DFT results

crystal; space group; system; experiment; functional; remark; result
InGaAl2P4; R3m; -; -; DFT (r2SCAN); -; average volume per atom 21.7 Å³ per atom
B6O; Cmcm; -; -; DFT (r2SCAN); -; average LO phonon energy 123 meV
YTe3; I41/amd; -; -; r2SCAN+rVV10; -; "crystallographic density Dx 6.52 g cm⁻³; decomposition energy ΔEd (compound minus competing phases) -24 meV/atom; cohesive energy per atom 4.05 eV atom⁻¹; DOS at the Fermi level 0.19 per eV per atom"
Ba6Y2W3O18 (10-14) surface; R-3m; outermost layer Ba, subsurface O; -; DFT (r2SCAN); -; "filled surface-state level above Ev 0.57 eV; scalar surface stress ½ Tr f (positive if tensile) 0.7 N/m"
BaPt2Ge; Pmmn; -; -; DFT (r2SCAN); -; "average atomic basin volume of barium from Bader analysis 27.6 Å^3; average atomic basin volume of platinum from Bader analysis 24.6 Å^3; average atomic basin volume of germanium from Bader analysis 18.3 Å^3"
CoGa4 (100) surface; Im-3m; outermost layer 4 Ga, subsurface Co; -; DFT (r2SCAN); -; work function φ 4.21 eV
RbCu4P2; R-3m; -; -; DFT (r2SCAN); -; average volume per atom 17.2 Å³ per atom
CaNiGa6; P4/mmm; -; -; hybrid DFT (HSE06); -; bulk modulus 74 GPa
glassy Hf0.85Al0.15O1.065N0.573; -; -; -; r2SCAN with HSE06's shift; a learned potential made the glass; "calculated E_Tauc 3.565 eV; refractive index (633 nm) 2.308"
InSbSSe2; P3m1; +0.5% uniaxial strain along [11-20]; -; rev-vdW-DF2; -; average volume per atom 25.6 Å³ per atom
BaRhS2; Cmcm; -; -; r2SCAN+rVV10; -; "average atomic basin volume of barium from Bader analysis 26.0 Å^3; average atomic basin volume of rhodium from Bader analysis 20.1 Å^3; average atomic basin volume of sulfur from Bader analysis 25.8 Å^3"
SrCaN; C2/m; -; -; r2SCAN+rVV10; -; elastic constant C46 -4.9 GPa
NaY(CO3)2; C2/c; -; -; r2SCAN shifted to the HSE06 gap; -; "long-wavelength index of refraction 1.62; high-frequency dielectric constant 2.64; refractive index at a wavelength of 589 nm 1.64; long-wavelength Δn 0.184; birefringence at 589 nm 0.193; Abbe number 60"
B4P3Bi; I-42m; -; -; DFT (r2SCAN); -; "crystallographic density Dx 5.353 g cm⁻³; mean nearest-neighbour distance 2.011 angstrom; a 4.756 angstrom; c-axis lattice parameter 9.467 angstrom; mean distance d_avg of the 4 nearest atoms from the B site 2.065 angstrom"
orthorhombic BiCrO3; -; -; BiCrO3 (C2/c): volume = 11.78 Å³/atom (7 K, diffraction); r2SCAN+U; -; average volume per atom 11.7 Å³ per atom
Cu2CdTiS4; I-42m; -; -; DFT (PBEsol); -; lowest ω_opt(Γ) (< 0 if imaginary) 58.59 cm-1
C2/m Al2O3(100) on P4/nmm BaHCl(001); -; -; -; r2SCAN+rVV10; -; "interface separation energy 0.27 J/m^2; d_min (film–substrate) 2.66 angstrom; interface dipole -0.10 eV"
LaPd3Si; P4mm; -; -; MACE-MPA-0 (machine-learned potential); -; "C44 36.75 GPa; polycrystalline Poisson's ratio ν (Hill average) 0.365; vL (polycrystal) 4.163 km s⁻¹; shear sound speed (polycrystalline) 1.919 km s⁻¹; elastic Debye temperature θD 241.2 K"
Ir2CuZn3; Cmmm; -; -; DFT (r2SCAN); -; "principal component of the electric field gradient at the copper site 4.29 ×10²¹ V/m²; asymmetry parameter of the electric field gradient at Cu 0.15; magnitude of the Cu quadrupole coupling constant 22.8 MHz; frequency of the uppermost Cu NQR line 11.5 MHz"
cubic SnTe(100) on an orthorhombic GeS(100) substrate; -; -; -; r2SCAN+rVV10; -; "interface separation energy 0.438 J/m^2; d_min (film–substrate) 3.40 angstrom; interface dipole -0.00458 eV"
CaScBi; I4/mmm; -; -; r2SCAN+rVV10; -; "reflectivity at 450 nm 41 %; reflectivity at 550 nm 36 %; reflectivity at 633 nm 30 %; reflectivity at 650 nm 28 %"
FrAu2CuSe2; C2/m; on the lattice of FrAu2CuS2; -; hybrid DFT (HSE06); -; calculated E_gap 2.01 eV
LuSc2N3; P-3m1; -; -; DFT (r2SCAN); -; CBM effective mass 0.22 m_0
cubic GeTe; -; -; -; r2SCAN+rVV10; -; DOS(EF) (with SOC) 0.002 per eV per atom
Ru3GaGe2; P4/mmm; (103) surface; -; DFT (r2SCAN); -; surface formation energy 1.64 J/m^2
Bi2GeS4; R-3m; -; -; r2SCAN + spin-orbit coupling; The undoped crystal's own electrons and holes change the coefficient by 10 μV/K or more up to 10¹⁸ per cm³ at 600 K and up to 10¹⁹ at 900 K, and the second set's often at heavier doping and lower temperature too. Those values hang on the gap, and on giving electrons and holes the same relaxation time. r2SCAN usually makes a gap too narrow. HSE06 gives these bands a gap of 0.73 eV; "undoped electrical conductivity over relaxation time along the a axis at room temperature 0.00019 ×10¹⁸ per Ω m s; undoped electrical conductivity over relaxation time along the a axis at 600 K 0.072 ×10¹⁸ per Ω m s; undoped electrical conductivity over relaxation time along the a axis at 900 K 0.66 ×10¹⁸ per Ω m s; σcc/τ at zero doping and T = 300 K 0.00011 ×10¹⁸ per Ω m s; σcc/τ at zero doping and T = 600 K 0.034 ×10¹⁸ per Ω m s; σcc/τ at zero doping and T = 900 K 0.26 ×10¹⁸ per Ω m s"
zircon-type ScPO4; I41/amd; interstitial Sc, in the growth that favours it most; -; r2SCAN with HSE06 band edges; -; formation energy with the Fermi level at midgap 4.44 eV
KEu2Cl6; P-31m; 151Eu Mössbauer spectrum; -; r2SCAN+rVV10; -; Eu isomer shift relative to EuF3 -5.9 mm/s
BiSbTe3 (001) surface; P21/m; -; -; r2SCAN+rVV10; -; surface formation energy 0.16 J/m^2
K3LuV2O8; P21/m; -; -; hybrid DFT (HSE06); -; calculated E_gap 5.17 eV
Hf2Sn3S4Se6; P3m1; -; -; DFT (LDA); -; CBM effective mass 0.49 m_0
Al3Os electrode on a-ZrO2; -; -; -; r2SCAN with HSE06 band edges; "a learned potential made the glass; doubtful"; p-type barrier height 4.206 eV